compound  space group  case  functional  remark  result  measured
monoclinic AtH₃LiN  P2₁  -  r2SCAN shifted to the HSE06 gap with spin–orbit coupling  -  RI (long-wavelength limit) 1.81; ion-clamped dielectric constant 3.29; index of refraction at 589 nm 1.88; birefringence Δn at long wavelengths 0.054; birefringence at 589 nm 0.061; reciprocal dispersive power 18  -
orthorhombic CePdSn  Pnma  -  r²SCAN  -  elastic stiffness C44 34.9 GPa; elastic stiffness C55 31.7 GPa; elastic stiffness C66 33.1 GPa  -
monoclinic Mg₂Te₃Zn  Cc  Te on the Zn site (Te(Zn))  r2SCAN+rVV10 with HSE06 band edges  -  N_unpaired (q = +2) 0.00; N_unpaired (q = +1) 1; N_unpaired (q = 0) 0.00; N_unpaired (q = -1) 1; N_unpaired (q = -2) 0.00  -
monoclinic indium(III) selenide  Cc  -  r2SCAN+rVV10  -  hole effective mass mh* at 8° from [001] 0.29 m_e; effective mass of holes in the b direction 1.9 m_e; mh at 8° to the (100) plane normal 4.3 m_e  -
tetragonal AsMnNdO  P4/nmm  -  r²SCAN  -  me* 3.50 m_e  -
rhombohedral CaMgTe₂  R3̄m  free holes  HSE06 with spin–orbit coupling  -  Seebeck coefficient α for a doping density of 1e+18/cm³ at 300 K 443 μV/K; Seebeck coefficient α for a doping density of 1e+19/cm³ at 300 K 258 μV/K; Seebeck coefficient α for a doping density of 1e+20/cm³ at 300 K 116 μV/K; Seebeck coefficient α for a doping density of 1e+21/cm³ at 300 K 30 μV/K  -
tetragonal thallium bismuth selenide  P4/mmm  (111) surface  r2SCAN+rVV10  perhaps lowered by a distortion  surface energy γ 0.23 J m⁻²  -
Ag₃Sb/ZnO (0001)  -  -  r²SCAN  -  γ_int 1.08 J m⁻²  -
δ-Sb₂Te  -  (0001) surface, Sb-terminated, with Sb and Sb beneath and, on the other side, Te-terminated, with Sb beneath  r2SCAN+rVV10  -  averaged surface energy E_surf 0.21 J m⁻²; isotropic part of the mean tensile surface stress 0.7 N/m  -
AgGaS₂ (103)/CuInSe₂ (103) stack  -  -  HSE06  not checked against measurements  valence band offset of the film with respect to the substrate -0.78 eV; conduction band offset of the film with respect to the substrate 0.76 eV  -
tiemannite (mercury selenide)  -  -  GAM  -  volume 32.8 Å³/atom  volume = 28.07 Å³/atom (diffraction)
orthorhombic Rh₄ScSi₂  Pnma  -  r²SCAN  -  Sc 3d projected DOS at the Fermi level (states/eV per Sc atom) 0.28; Rh 4d projected DOS at the Fermi level (states/eV per Rh atom) 0.47; Si 3p projected DOS at the Fermi level (states/eV per Si atom) 0.16  -